| Compound | Space group | System | Method | Result | observed |
|---|---|---|---|---|---|
| tetragonal cadmium diphosphide (CdP2) | I4122 | - | DFT (r2SCAN) | direction-averaged CLTE at 300 K 8.243 ppm/°C; average Grüneisen parameter at 300 K 0.795; isobaric heat capacity Cp at T = 300 K 66.27 J/(mol K); S(298.15 K) 89.31 J/(mol K) | CdP2 (P43212): heat capacity = 68.19 J/(mol K) (300 K) |
| germanium (Ge) | - | - | DFT (PBEsol) | direction-averaged CLTE at 300 K 6.367 ppm/°C; average Grüneisen parameter at 300 K 0.766; isobaric heat capacity Cp at T = 300 K 23.24 J/(mol K); S(298.15 K) 32.38 J/(mol K) | linear thermal expansion coefficient = 6 10⁻⁶/K (diamond cubic, 300 K), Grüneisen parameter = 0.8 (thermal Grüneisen parameter), heat capacity = 23.38 J/(mol K) (298 K), standard entropy = 31.1 J/(mol K) (298.15 K, evaluated compilation) |
| B2 YZn | - | - | PET-OMAD-S (machine-learned potential) | direction-averaged CLTE at 300 K 13.26 ppm/°C; average Grüneisen parameter at 300 K 1.275; isobaric heat capacity Cp at T = 300 K 49.36 J/(mol K); S(298.15 K) 84.90 J/(mol K) | - |
| cubic Cd3CaF8 | Pm-3m | - | DFT (r2SCAN) | direction-averaged CLTE at 300 K 15.93 ppm/°C; average Grüneisen parameter at 300 K 1.868; isobaric heat capacity Cp at T = 300 K 272.5 J/(mol K); S(298.15 K) 307.7 J/(mol K) | - |
| cubic strontium fluoride (SrF2) | Fm-3m | relaxed from Pnma | DFT (PBEsol) | direction-averaged CLTE at 300 K 18.05 ppm/°C; average Grüneisen parameter at 300 K 1.700; isobaric heat capacity Cp at T = 300 K 69.84 J/(mol K) | linear thermal expansion coefficient = 18.1 10⁻⁶/K (fluorite, single crystal), Grüneisen parameter = 1.65 (high-temperature value, thermal expansion), heat capacity = 69.9 J/(mol K) (295 K) |
| tetragonal Sr2Br3Cl | P-4m2 | - | PET-OMAD-S (machine-learned potential) | direction-averaged CLTE at 300 K 27.79 ppm/°C; average Grüneisen parameter at 300 K 2.061; isobaric heat capacity Cp at T = 300 K 154.20 J/(mol K); S(298.15 K) 275.28 J/(mol K) | - |
| tetragonal zirconium silicon sulfide (ZrSiS) | P4/nmm | - | PET-OMAD-S (machine-learned potential) | direction-averaged CLTE at 300 K 7.287 ppm/°C; average Grüneisen parameter at 300 K 1.293; isobaric heat capacity Cp at T = 300 K 66.48 J/(mol K); S(298.15 K) 70.23 J/(mol K) | - |
| rock-salt yttrium antimonide (YSb) | - | - | DFT (PBEsol) | direction-averaged CLTE at 300 K 10.34 ppm/°C; average Grüneisen parameter at 300 K 1.444; isobaric heat capacity Cp at T = 300 K 48.86 J/(mol K); S(298.15 K) 77.80 J/(mol K) | - |
| zircon-type scandium vanadate (ScVO4) | - | - | DFT (r2SCAN) | direction-averaged CLTE at 300 K 5.280 ppm/°C; average Grüneisen parameter at 300 K 1.006; isobaric heat capacity Cp at T = 300 K 109.80 J/(mol K); S(298.15 K) 107.40 J/(mol K) | linear thermal expansion coefficient = 12.95 10⁻⁶/K (zircon, along c, 293 to 1473 K, high-temperature XRD) |
| cubic PtRu3 | Pm-3m | - | PET-OMAD-S (machine-learned potential) | direction-averaged CLTE at 300 K 7.719 ppm/°C; average Grüneisen parameter at 300 K 2.506; isobaric heat capacity Cp at T = 300 K 96.04 J/(mol K); S(298.15 K) 126.20 J/(mol K) | - |
| cubic YLa3P4 | Pm-3m | - | PET-OMAD-S (machine-learned potential) | direction-averaged CLTE at 300 K 7.018 ppm/°C; average Grüneisen parameter at 300 K 1.154; isobaric heat capacity Cp at T = 300 K 191.68 J/(mol K); S(298.15 K) 291.92 J/(mol K) | - |
| monoclinic B4AsP3 | Cm | - | PET-OMAD-S (machine-learned potential) | direction-averaged CLTE at 300 K 2.087 ppm/°C; average Grüneisen parameter at 300 K 0.444; isobaric heat capacity Cp at T = 300 K 125.68 J/(mol K); S(298.15 K) 98.72 J/(mol K) | - |